| formula | space group | system | observed | theory | result |
|---|---|---|---|---|---|
| Cu2ZnSiSe4 | I-42m | - | - | r²SCAN | max(⟨me*⟩, ⟨mh*⟩) 0.72 m0 |
| SnPtS3Se | Pm, #6 | two-dimensional crystal, 2 layers thick | - | PBE+D3(BJ) | cleavage energy 0.45 J m-2 |
| orthorhombic TiNiSi | Pnma | - | - | r²SCAN | net spin moment 0.00 μB per atom |
| AlB2-type ScB2 | P6/mmm | - | volume 10.08 Å³/atom (diffraction) | PBE | average volume per atom 10.0 Å^3/atom |
| AgHg4Te4I | Cm, #8 | - | - | HSE06 with spin-orbit coupling | Eg (HSE06+SOC) 0.59 eV; HSE06 valence-band split-off gap Δso 0.575 eV; HSE06 spin splitting at the valence band maximum 212 meV; Rashba parameter at the valence band maximum (HSE06) 1.43 eV Å; uniaxial share of the spin texture around the valence band maximum, calculated with HSE06 94 %; overall uniaxial spin fraction at the valence band maximum in HSE06 90 % |
| TiOS | P2_13, #198 | lattice parameters set to ZrOS values | - | PBEsol | hole effective mass (harmonic mean over directions) 0.735 m0 |
| Fe2P-type palladium silicide | - | - | - | PBE | shear modulus G 48.8 GPa; Young's modulus (Y) 134 GPa |
| K4CaSb2 | R-3m, #166 | - | - | PBE | calculated density 2.07 g/cc; formation energy with respect to competing phases 175 meV atom⁻¹; cohesion energy 1.95 eV/atom |
| K2Ag3I5 | P3m1, #156 | - | - | r2SCAN+rVV10 | computed Eg (direct) 1.94 eV |
| Ba3Cu2Au2 | Immm, #71 | - | - | PBE | formation energy per atom -0.38 eV/atom |
| zinc-blende beryllium sulfide | F-43m, #216 | - | - | PBEsol | average κL at 300 K 182.6 W/(m K); Tr(κL)/3 at 300 K with zero isotopic mass variance 202.2 W/(m K) |
| RbLa2PaO6 | P-3m1, #164 | - | - | r²SCAN | average volume per atom 16.6 Å^3/atom |